orthorhombic Zr6WRh5 (#71) | r²SCAN | density of states at the Fermi energy including spin-orbit interaction 0.72 per eV per atom | E_coh (SOC) 6.29 eV atom⁻¹
orthorhombic FeB2 (#59) | HSEsol | near-Fermi-level density of states (DOS, window half-width ≈ 0.4 eV) 0.109 states/eV per atom
orthorhombic V2MoSe6 (#63) | r2SCAN+rVV10 | average volume per atom 21 A^3/atom
rhombohedral K2Pd3Ag (#166) | r²SCAN | reflectance at 450 nm 48 % | reflectance at 550 nm 51 % | reflectance at 633 nm 54 % | reflectance at 650 nm 55 %
monoclinic In3SbS6 (#11), mobile electrons | HSE06+SOC | thermoelectric power (TEP) at 300 K with doping of 1e+18 per cubic centimetre -542 uV/K | thermoelectric power (TEP) at 300 K with doping of 1e+19 per cubic centimetre -345 uV/K | thermoelectric power (TEP) at 300 K with doping of 1e+20 per cubic centimetre -155 uV/K | thermoelectric power (TEP) at 300 K with doping of 1e+21 per cubic centimetre -47 uV/K
L12 TiAl3 (Pm-3m) | HSE06 | calculated electronic band gap 0.0 eV; vs lab value: TiAl3 (phase not stated): band gap 0 eV (metallic, no gap)
Al4Si3O12 (I-42d), temperature: 300 | HSE06 | HSE06 κ_ph(300 K) along the crystallographic c axis from the Peierls–Boltzmann equation 15.53 W m-1 K-1
CaAg2Ge (Cm) | r²SCAN | Ca-3d N(E_F) per eV per Ca atom 0.35 | Ag-4d N(E_F) per eV per Ag atom 0.041 | Ge-4s N(E_F) per eV per Ge atom 0.034 | Ge-4p N(E_F) per eV per Ge atom 0.43
MoTe2 monolayer/a-Al2Hf2O7 interface | r²SCAN (remark: a learned potential made the glass; this method failed its lab check) | insulator mass density ρ 6.537 g/cm³ | optical dielectric constant of the insulator 3.517
trigonal BaVSbO6 (#149) | WC | electron effective mass m* 0.95 m_0
monoclinic Mg7Pd2Ga2 (#12) | r²SCAN | Drude plasma energy ħΩ_p 5.29 eV | v_F,rms 8.34 ×10⁵ m/s | product of electrical resistivity ρ and carrier mean free path λ 15.8 ×10⁻¹⁶ Ω m² | ω_p,min 4.78 eV | maximum plasma energy ħω_p 5.65 eV | best-axis ρλ 14.2 ×10⁻¹⁶ Ω m²
tetragonal Pd7Al2Sn (#139) | r²SCAN | average volume per atom 16 A^3/atom
triclinic C12H8CdN2O3S2 (#2) | r2SCAN+SOC | hole-band spin splitting 0.00 meV | linear-in-k valence-band spin-splitting parameter 0.00 eV Å | magnitude of the conduction-band spin splitting 0.00 meV | conduction band spin splitting parameter α_c 0.00 eV Å
Mg0.5625Hg0.4375Se/AlSb0.75As0.25 heterojunction, coherently strained to (110)-oriented Mg0.5625Hg0.4375Se | HSE06+SOC (remark: this method failed a lab check: barrier for electrons) | electron barrier from Mg0.5625Hg0.4375Se into AlSb0.75As0.25 1.075 eV
monoclinic AlCrW2O8 (#13) | r2SCAN+U | D_calc 7.74 g/cm³ | decomposition energy ΔE_d (compound minus competing phases) 48 meV atom⁻¹
C6H7BrO3 (P212121), F on O's site, site 4a at 0.18 0.53 0.74 | r2SCAN+rVV10 with HSE06 band edges (remark: Its formation energy is below zero at every Fermi level, so either the crystal takes up this defect in bulk, or a competing phase that would limit it isn't listed) | zero-phonon line energy E_ZPL for capture of an electron by the defect with charge +1 2.92 eV | lattice reorganization energy λ (e⁻ capture, initial q = +1) 1.15 eV | mean phonon energy ħω for electron capture at q = +1 99 meV | configuration-coordinate crossing-point barrier for electron capture by the +1 charge state 0.68 eV | emission peak energy for radiative electron capture in charge state +1 1.77 eV | photoluminescence linewidth at 300 K for recombination of a conduction-band electron with the defect in charge state +1 0.81 eV
tetragonal KMoO(PO4)Cl (#129) | HSE06 | maximum magnitude of the atomic-sphere moment μ(Mo) 0.41 μB; vs lab value: KMoO(PO4)Cl (C2/m): ordered moment 0.54 μB (for Mo, 1.5 K, neutron powder diffraction)
monoclinic Cs2CeBr4Cl2 (#12) | r2SCAN+rVV10 shifted to the HSE06 gap | refractive index extrapolated to infinite wavelength 1.87 | high-frequency dielectric constant 3.51 | n at 589 nm 1.97 | double refraction at long wavelengths 0.074 | birefringence at a wavelength of 589 nm 0.117 | lowest photon energy with direct absorption coefficient α_dir ≥ 1 μm⁻¹ 2.82 eV
tetragonal Ba2ScN4 (#139) | r²SCAN | average volume per atom 18 A^3/atom
orthorhombic SrCa2MgO4 (#65) | r²SCAN | D_calc 3.958 g/cm³ | ⟨d_NN⟩ 2.320 Å | unit-cell edge length a 6.736 Å | lattice parameter b 9.510 Å | c lattice constant 3.355 Å | Ca–neighbour distance averaged over the 6 closest atoms 2.381 Å
Na7Fe3O8 (P-1) | r2SCAN+U shifted to the HSE06 gap | lowest photon energy with direct absorption coefficient α_dir ≥ 1 μm⁻¹ 3.98 eV | calculated energy difference ΔE (absorption onset minus band gap) 0.29 eV | lowest photon energy with direct absorption coefficient α_dir ≥ 10 μm⁻¹ 4.48 eV | α at 589 nm (direct transitions only) 0.00 per μm | ideal solar cell efficiency η (thickness L = 0.5 μm, direct absorption) 0.2 %
orthorhombic Mg2Pd5Zn (#55) | r²SCAN | ε′(633 nm) -9.1 | imaginary part of the relative permittivity at 633 nm 18
orthorhombic HfRhZn2 (#59) | r²SCAN | average imaginary part of the interband relative permittivity (800–2500 nm) 18
Mg3SeS2 (Immm), electrons | HSE06+SOC | max. power factor/τ (T = 300 K) 7.3 ×10¹⁰ W/(m K² s) | max. power factor/τ (T = 600 K) 20 ×10¹⁰ W/(m K² s) | max. power factor/τ (T = 900 K) 37 ×10¹⁰ W/(m K² s)
D019 Co3Pt (P63/mmc), (0001) surface, 6.1 Å film | TASK | largest atomic spin magnetic moment 2.037 μB
orthorhombic Al3BP3As (#25) | GFN1-xTB (tight binding) | lowest optical phonon frequency at Γ (imaginary shown as negative) 65.93 cm-1
PbTc(PO4)2 (C2/m) | r²SCAN | mean-field critical temperature 68 K | Curie–Weiss θ -77 K
trigonal CaNpTiO6 (#163) | r²SCAN | energy separation to the next valence band of the same spin 0.00 eV | depth of the opposite-spin valence-band top below the VBM 0.70 eV
triclinic In2SiO3 (#1), NM calculation | r²SCAN | calculated electronic band gap 0.0 eV
orthorhombic Ba2CaBi2 (#36), holes | r2SCAN+SOC (remark: The undoped crystal's own electrons and holes change the coefficient by 10 μV/K or more up to 10¹⁸ per cm³ at 900 K, and the second set's often at heavier doping and lower temperature too. Those values hang on the gap, and on giving electrons and holes the same relaxation time. r2SCAN usually makes a gap too narrow) | max. power factor/τ (T = 300 K) 4.3 ×10¹⁰ W/(m K² s) | max. power factor/τ (T = 600 K) 9.2 ×10¹⁰ W/(m K² s) | max. power factor/τ (T = 900 K) 12 ×10¹⁰ W/(m K² s)
monoclinic C2H8N2 (#14), under 1 GPa | HSE06+D3 | calculated lowest direct band-gap energy E_dir 5.923 eV
monoclinic KGd(SO4)2·H2O (#14) | r²SCAN | potassium phonon band centre 106 cm-1 | gadolinium phonon band centre 132 cm-1 | hydrogen phonon band centre 1676 cm-1 | sulfur phonon band centre 687 cm-1 | oxygen phonon band centre 489 cm-1